Computed values

r2SCAN+U predicts that BaCo2RuO5 in Cm has a net magnetization of 0.10 T and a magnitude of the spin polarisation of the Fermi-level density of states of 100 %.
r2SCAN meta-GGA predicts that Pd3Au in Imm2 has a net magnetization of 0.16 T and an electron spin polarisation at ε<sub>F</sub> of -65 %.
r2SCAN+U predicts that Ca<sub>5</sub>Cr<sub>3</sub>O<sub>12</sub>Cl in P6<sub>3</sub> has a net magnetization of 0.039 T.
r2SCAN meta-GGA predicts that Na<sub>4</sub>NiMn<sub>3</sub>S<sub>8</sub> in R-3m has a net magnetization of 0.37 T and an electron spin polarisation at ε<sub>F</sub> of 99 %.
r2SCAN meta-GGA predicts that YCrOTe<sub>2</sub> in C2/m has a net magnetization of 0.34 T and an electron spin polarisation at ε<sub>F</sub> of 68 %.
r2SCAN+U gives MgUF<sub>5</sub> in C2/c a net magnetization of 0.32 T.
r2SCAN meta-GGA gives AlRhO2 in R-3m a net magnetization of 0.11 T and an electron spin polarisation at ε<sub>F</sub> of -62 %.
r2SCAN meta-GGA predicts that LiMgPdSn-type MnFeNiGa has a net magnetization of 0.95 T and an electron spin polarisation at ε<sub>F</sub> of -18 %. In experiments on MnFeNiGa (F-43m), the saturation moment per atom is 0.8625 μB (5 K, SQUID magnetometry).
r2SCAN+U gives Pb<sub>2</sub>Cu<sub>7</sub>(AsO<sub>4</sub>)<sub>6</sub> in P-1 a net magnetization of 0.024 T.
r2SCAN meta-GGA gives Ba<sub>3</sub>Sr<sub>3</sub>Ga<sub>4</sub> in Amm2 a net magnetization of 0.006 T and an electron spin polarisation at ε<sub>F</sub> of 14 %.
r2SCAN meta-GGA predicts that Ti2TaCo3 in P4/mmm has a net magnetization of 0.53 T and an electron spin polarisation at ε<sub>F</sub> of 70 %.
r2SCAN+rVV10 predicts that CuCd2Cl6 in C2/m has a net magnetization of 0.056 T.
r2SCAN+U gives MnP<sub>4</sub>O<sub>12</sub> in P2<sub>1</sub>/c a net magnetization of 0.17 T.
r2SCAN+U+rVV10 predicts that Cs<sub>2</sub>VBr<sub>2</sub>Cl<sub>4</sub> in I4/mmm has a net magnetization of 0.043 T.
r2SCAN+U predicts that AcCoOsO<sub>6</sub> in P312 has a net magnetization of 0.19 T and an electron spin polarisation at ε<sub>F</sub> of 100 %.
r2SCAN meta-GGA predicts that NiPd<sub>5</sub> in R32 has a net magnetization of 0.37 T and an electron spin polarisation at ε<sub>F</sub> of -74 %.